DFT results

With r²SCAN+U, we obtain for NaMgCrCl6 [P-31c] an energy above hull (E_hull) of 0.0 meV atom⁻¹ and a calculated density of 2.50 g/cm3.
With HSE06, we obtain for Ti3Mo4 [I4/mmm] (biaxial ε∥ = +0.8%, (001) plane) a density of states N(E) averaged over approximately EF ± 0.2 eV of 0.734 states/eV per atom, a strain energy of 2.144 meV atom⁻¹ and a mean in-plane stress (negative in compression) of 2.709 GPa.
With r2SCAN, we obtain for Li4Au2PbGe [P-4m2] a DOS at EF with SOC of 0.24 per eV per atom.
With r2SCAN, we obtain for La4Ge2Bi [I-42d] a net spin moment with SOC of 0.65 μB per formula unit.
With HSEsol, we obtain for the (11-20) surface of RbNiBr3 [P63/mmc] (14.5 Å film) (remark: not the ground state) a largest atomic spin magnetic moment of 1.630 μ_B.
Calculations on Sr3CdIn6Sn4 [Immm] with r²SCAN+rVV10 yield a total magnetic moment per atom of 0.00 μB/atom.
Calculations on MnCo3H4 [Pm-3m] with r2SCAN yield an average Bader charge of Mn of 0.82 e, an average Bader charge of Co of 0.22 e and an average Bader charge of H of -0.37 e.
With r²SCAN+U shifted to the HSE06 gap, we obtain for Mn3OF5 [P-1] a static refractive index n(0) of 1.96, a high-frequency dielectric constant of 3.83, a real refractive index (589 nm) of 2.24, a long-wavelength birefringence of 0.627, a birefringence at a wavelength of 589 nm of 2.504 and a direct absorption onset at α = 1 μm⁻¹ of 1.77 eV.
Calculations on CaBi4O9 [P2/c] (calculated at 300 K) with r2SCAN yield a heat-carrier mean free path (median) of 19 nm, a median heat-carrier speed of 2.1 km s⁻¹ and a median τ of heat-carrying phonons of 8.0 ps.
With r²SCAN+U+rVV10, we obtain for AgMnCl4 [C2/c] an electron effective mass parallel to the layers of 6.4 m0, a density-of-states mass of conduction electrons of 6.4 m0, an effective density of states in the conduction band at room temperature of 4e+20 cm⁻³, an energy separation to the next conduction band of the same spin of 0.00 eV, an effective hole mass of 2.6 m0 and a hole mass mh along the layers of 2.3 m0.
Calculations on BaCa6Mg2 [P4/mmm] with r2SCAN yield a Mg NQCC (absolute value) of 3.36 MHz and a max. NQR freq. (Mg) of 1.01 MHz.
With r2SCAN, we obtain for KBa2Bi2O7 [I4mm] a potassium 3p occupation number per atom of 6.0, a barycentre of the filled part of the K 3p band referenced to the Fermi energy of -13.48 eV, a barium 5p occupation number per atom of 5.9, a barycentre of the filled part of the Ba 5p band referenced to the Fermi energy of -12.38 eV, a bismuth 6s occupation number per atom of 1.2 and a barycentre of the filled part of the Bi 6s band referenced to the Fermi energy of -9.64 eV.
With r2SCAN, we obtain for Ga3N2P [P3m1] a lattice parameter a of 3.396 Å and a c lattice constant of 8.449 Å.
With r2SCAN, we obtain for the (1 1 0) orthorhombic Co2P surface a workfunction of 4.70 eV.
With r²SCAN+rVV10, we obtain for cubic PbS(100) on top of cubic NaBr(100) an ideal work of separation (W_sep) of 0.499 J m-2, a shortest nearest-neighbor distance across the interface of 2.95 Å and an interfacial dipole energy of 0.189 eV.
With r2SCAN, we obtain for Sr2Au3Ga4Si [P-4m2] a maximum ρλ over the transport axes of 32.0 ×10⁻¹⁶ Ω m².
With r2SCAN, we obtain for YCu4Zn8 [I4/mmm] a maximum ρλ over the transport axes of 12.8 ×10⁻¹⁶ Ω m².
Calculations on Bi3Se4 [R-3m] (uniaxial strain ε = +1% along [0001]) with rev-vdW-DF2 yield an average volume per atom of 29.3 Å³/atom. In experiments on unstrained Bi3Se4 (R-3m), the volume is 29.67 Å³/atom (diffraction).
With r²SCAN+rVV10, we obtain for L12 CuAu3(110) on top of orthorhombic AlInN2(100) [wurtzite (11-20)] (remark: this method failed a lab check: work of separation) an ideal work of separation (W_sep) of 2.18 J m-2.
Calculations on gaudefroyite (Ca4Mn3O3(BO3)3(CO3)) with r²SCAN+U yield a calculated electronic band gap Eg in the nonpolar reference state of 1.52 eV.
With LDA, we obtain for Sc6GeTe5 [C2/m] a density of states N(E) averaged over approximately EF ± 0.4 eV of 0.586 states/eV per atom.
With r2SCAN, we obtain for Au6InGa2 [C2/c] an average Bader volume of Au of 20.5 Å3, an average Bader volume of In of 16.9 Å3 and an average Bader volume of Ga of 12.8 Å3.
With r²SCAN+U, we obtain for Zn2MnTeO6 [C2/c] (calculated at 300 K) a lattice thermal conductivity along the a axis within a single 100 nm grain of 3.2 W m⁻¹ K⁻¹, a κL ∥ b (within one 100 nm grain) of 4.7 W m⁻¹ K⁻¹ and an intragranular κ_lat along the c axis (grain size 100 nm) of 5.7 W m⁻¹ K⁻¹.
With r²SCAN+rVV10, we obtain for MgIn2S4 [I-42m] a bulk modulus K of 37 GPa.